Computed values

Co-Cu-In compound CoCuIn3 [P3m1] by SevenNet-0 (machine-learned potential) → K_0 93 GPa
calcium palladium silicide CaPdSi [Imm2] by r2SCAN → K_0 91 GPa
Rh7Al [Fm-3m] by GFN1-xTB (tight binding) → K_0 185 GPa
Sr-Pd-Pt-In compound Sr2PdPtIn4 [Amm2] by r2SCAN → K_0 56 GPa
barium hafnium nitride BaHf6N8 [P2/c] by r2SCAN+rVV10 → K_0 166 GPa
Sr-Ag-Ga compound Sr4AgGa3 [Pmm2] by r2SCAN → K_0 31 GPa
Hf3Co2RhAl3 [P-62m] by r2SCAN → K_0 153 GPa
manganese cobalt copper germanide MnCoCuGe2 [Pmma] by r2SCAN → K_0 135 GPa
C15 Al2Y by r2SCAN → K_0 86 GPa [measured: bulk modulus 80 GPa]
AlCs2P3O10 [P2_1/c] by r2SCAN → K_0 31 GPa
SrCa4O5 [C2/m] by r2SCAN → K_0 110 GPa
Zr-Pd-Au compound Zr4Pd3Au [Pm] by r2SCAN → K_0 144 GPa
Y-Cu-In compound Y12Cu5In [Immm] by r2SCAN → K_0 56 GPa
Zn5SeS4 [I-4] by r2SCAN → K_0 76 GPa
Ti2WGa [P4/mmm] by r2SCAN → K_0 160 GPa
manganese chromium telluride MnCr3Te8 [R-3m] by r2SCAN+rVV10 → K_0 34 GPa
NbTaCSe2 [P3m1] by rVV10 → K_0 70 GPa
BaSb2O4 [C2/m] by r2SCAN+rVV10 → K_0 25 GPa
La8Si3Te4S [R-3m] by r2SCAN+rVV10 → K_0 61 GPa
TmPO4 [I41/amd] by revPBE, Reuss's bound, as under hydrostatic pressure → K_0 122 GPa [measured: bulk modulus 144 GPa (zircon, 300 K, high-pressure XRD)]
Zr-Co-In compound Zr9Co7In14 [Fm-3m] by r2SCAN → K_0 107 GPa
TiSn7O16 [Immm] by r2SCAN → K_0 210 GPa
W-Mo compound W7Mo [R-3m] by r2SCAN → K_0 314 GPa
Pt-Ga compound Pt3Ga7 [Im-3m] by r2SCAN → K_0 129 GPa